DFT results

1. BeHg3S4 [I-42m]: DFT-r2SCAN cell parameter a 5.661 Å, cell length c 11.19 Å, theoretical density 6.845 g cm⁻³, mean nearest-neighbor separation 2.290 Å
2. C2H6Br2SSe [P21/c], pressure: 1 GPa: r2SCAN+D3(BJ) cell parameter a 6.436 Å, b 6.842 Å, cell length c 15.55 Å, theoretical density 2.984 g cm⁻³, mean nearest-neighbor separation 1.495 Å, d_min(C–first shell) 1.084 Å [measured: C2H6Br2SSe (P21/c): a = 6.518, b = 6.895, c = 16.17 Å (single crystal, 100 K, single-crystal X-ray diffraction, on the paper's own axes)]
3. Ca2Pd2Ag [Immm]: DFT-r2SCAN cell parameter a 4.486 Å, b 5.776 Å, cell length c 8.412 Å, theoretical density 6.108 g cm⁻³, mean nearest-neighbor separation 2.794 Å
4. AgPS [Pnma], +2.4% (001) biaxial strain: DFT-r2SCAN cell parameter a 12.28 Å, b 3.627 Å, cell length c 5.732 Å, theoretical density 4.446 g cm⁻³, mean nearest-neighbor separation 2.191 Å, d_min(P–first shell) 2.077 Å
5. MoNi8 [I4/mmm]: DFT-PBEsol cell parameter a 7.435 Å, cell length c 3.524 Å, theoretical density 9.640 g cm⁻³, mean nearest-neighbor separation 2.472 Å, shortest interatomic distance d_min 2.467 Å
6. Cs2La2SSe3 [P3m1]: DFT-r2SCAN cell parameter a 4.443 Å, cell length c 16.60 Å, theoretical density 4.756 g cm⁻³, mean nearest-neighbor separation 3.159 Å
7. GaBr2I [P63/mmc], -0.5% biaxial strain in the (11-20) plane: DFT-r2SCAN cell parameter a 4.678 Å, cell length c 17.16 Å, theoretical density 3.609 g cm⁻³, mean nearest-neighbor separation 2.826 Å, d_min(Ga–first shell) 3.129 Å, first-shell Ga bond distance (max.) 3.133 Å
8. Ti3NiS6 [R-3], +1.6% biaxial strain in the (0001) plane: DFT-r2SCAN cell parameter a 5.977 Å, cell length c 16.78 Å, theoretical density 3.786 g cm⁻³, mean nearest-neighbor separation 2.403 Å, d_min(S–first shell) 2.391 Å, first-shell S bond distance (max.) 2.467 Å [measured: unstrained Ti3NiS6 (R-3): a = 5.88, c = 16.98 Å (diffraction)]
9. Ba2Mg3AlGe4 [P-4m2], arsenic dopant on a germanium site (site 1 of 3), doped with 5% arsenic: DFT-r2SCAN (remark: doubtful: the cells may differ in a second way, such as a distortion that only some of them made, so their differences needn't come from the stated change) cell parameter a 4.696 Å, cell length c 10.99 Å, average bond length at the dopant site (4 nearest neighbors) 2.690 Å, atomic volume change ΔΩ/Ω0 0.239 %
10. beta-germanium disulfide: rev-vdW-DF2 cell parameter a 6.748 Å, b 16.219 Å, cell length c 11.337 Å, lattice parameter β 90.93 ° [measured: a = 6.695, b = 16.037, c = 11.423 Å (monoclinic layered, single crystal, 300 K, single-crystal X-ray diffraction, on the paper's own axes)]
11. lithium fluoride: DFT-HSE06 cell parameter a 4.010 Å [measured: a = 4.02 Å (sodium chloride structure, 298 K)]
12. CoNi3Al2 [Cm]: DFT-PBEsol cell parameter a 10.54 Å, b 2.623 Å, cell length c 5.002 Å, theoretical density 7.075 g cm⁻³, mean nearest-neighbor separation 2.435 Å, lattice parameter β (conventional cell) 101.4 °
13. CaCuN [P42/mmc]: DFT-r2SCAN cell parameter a 3.678 Å, cell length c 6.764 Å, theoretical density 4.269 g cm⁻³, mean nearest-neighbor separation 2.059 Å
14. WAs [Cmcm], -1.5% (001) biaxial strain: DFT-r2SCAN cell parameter a 3.216 Å, b 8.878 Å, cell length c 13.15 Å, theoretical density 13.74 g cm⁻³, mean nearest-neighbor separation 2.549 Å, d_min(As–first shell) 2.498 Å
15. orthorhombic lanthanum disulfide: DFT-r2SCAN cell parameter a 8.184 Å, b 16.43 Å, cell length c 4.164 Å [measured: a = 8.131, b = 16.34, c = 4.142 Å (diffraction, on the paper's own axes)]
16. Mn3Pt [Pm-3m], arsenic dopant on a manganese site, 1 in every 24 substituted: DFT-PBEsol (remark: doubtful) cell parameter a 3.663 Å, average bond length at the dopant site (12 nearest neighbors) 2.635 Å, atomic volume change ΔΩ/Ω0 6.001 %
17. gamma-CuTi-type TiAg: rVV10 cell parameter a 2.928 Å, cell length c 8.241 Å [measured: a = 2.903 Å]
18. Rb3WO3F3 [R3], hydrogen dopant on an oxygen site, 1 in every 9 substituted: DFT-HSE06 cell parameter a 6.527 Å, cell length c 15.80 Å, average distance from the dopant atom to the nearest neighboring atom 1.769 Å, atomic volume change ΔΩ/Ω0 -0.314 %
19. Ag2CdGeTe4 [I-42m]: DFT-r2SCAN cell parameter a 6.366 Å, cell length c 12.74 Å
20. GdRu3B2 [P6/mmm], nitrogen dopant on a boron site, 1 in every 12 substituted: DFT-PBEsol cell parameter a 5.475 Å, cell length c 2.972 Å, average bond length at the dopant site (6 nearest neighbors) 2.105 Å, atomic volume change ΔΩ/Ω0 -0.387 %
21. zirconium titanate [Pmmm]: DFT-r2SCAN cell parameter a 3.126 Å, b 6.689 Å, cell length c 6.729 Å, theoretical density 4.794 g cm⁻³, mean nearest-neighbor separation 2.009 Å [measured: ZrTiO4 (orthorhombic, Pbcn): density 5.06 g/cm³]
22. BaAl4Se7 [Pc]: revTPSS cell parameter a 7.682 Å, b 6.547 Å, cell length c 14.773 Å, lattice parameter β 121.16 °
23. Ga3Al5PAs7 [Pm], -1.6% [001] uniaxial strain: DFT-HSE06 cell parameter a 6.941 Å, b 4.004 Å, cell length c 13.04 Å, theoretical density 4.183 g cm⁻³, mean nearest-neighbor separation 2.421 Å, d_min(P–first shell) 2.361 Å
24. CaNi4O8 [R-3m]: DFT-PBEsol cell parameter a 5.653 Å, cell length c 16.48 Å, theoretical density 4.399 g cm⁻³, mean nearest-neighbor separation 1.919 Å, O–neighbour distance averaged over the 3 closest atoms 1.899 Å
25. PbSnSeTe [C2/m]: DFT-r2SCAN cell parameter a 14.78 Å, b 4.435 Å, cell length c 7.644 Å, theoretical density 7.163 g cm⁻³, mean nearest-neighbor separation 3.087 Å, lattice parameter β (conventional cell) 99.70 °
26. C16H20Te2 [P-1]: r2SCAN+D3(BJ) (remark: doubtful: two programs disagree under rVV10) cell parameter a 5.766 Å, mean Te-site bond distance (CN = 2) 2.139 Å
27. beta1-trinickel silicide: r2SCAN+D3 cell parameter a 3.447 Å [measured: a = 3.5 Å (L1_2)]
28. AgMnO2 [P-1]: DFT-PBEsol cell parameter a 2.863 Å, b 3.063 Å, cell length c 6.322 Å, theoretical density 6.698 g cm⁻³, mean nearest-neighbor separation 1.948 Å
29. Ta2SnSe4 [Imm2]: DFT-r2SCAN cell parameter a 3.454 Å, b 16.00 Å, cell length c 6.064 Å, theoretical density 7.892 g cm⁻³, mean nearest-neighbor separation 2.631 Å, shortest interatomic distance d_min 2.594 Å
30. ilmenite cadmium metastannate: DFT-HSE06 cell parameter a 5.463 Å, cell length c 15.07 Å, theoretical density 7.139 g cm⁻³, mean nearest-neighbor separation 2.082 Å, d_min(Cd–first shell) 2.226 Å, first-shell Cd bond distance (max.) 2.478 Å [measured: a = 5.453, c = 14.96 Å (ilmenite, 298 K); CdSnO3 (perovskite type, Pnma): density 7.615 g/cm³ (X-ray cell volume)]
31. TiHf2TaSi4 [Pmmm], +1.5% [100] uniaxial strain: DFT-r2SCAN cell parameter a 3.777 Å, b 4.628 Å, cell length c 7.464 Å, theoretical density 8.885 g cm⁻³, mean nearest-neighbor separation 2.629 Å, d_min(Hf–first shell) 2.696 Å
32. cotunnite-type SrH2 [Pnma]: MS2 cell parameter a 6.326 Å, b 3.835 Å, cell length c 7.283 Å [measured: a = 6.382, b = 3.874, c = 7.322 Å (powder X-ray diffraction, on the paper's own axes)]